Computed values

crystal, space group, system, functional, Néel temperature by linear response [K], expt.
orthorhombic copper manganese arsenide, "Pnma, orthorhombic", -, "r2SCAN linear response, Monte Carlo", 469, "Néel temperature 312 K (orthorhombic, TiNiSi type, single crystal, approximate)"
La2NiO4, I4/mmm, -, "r2SCAN linear response, Monte Carlo", 257, "La2NiO4 (Cmce): Néel temperature 320 K (roughly, in a field of 1 T, by SQUID magnetometry, on a single crystal)"
K2NiMnCl6, P4/m, transition: Néel, "PBE+U linear response, Monte Carlo", 164, -
tetragonal Ni4FeO5, "I4/m, tetragonal", -, "r2SCAN linear response, Monte Carlo", 375, -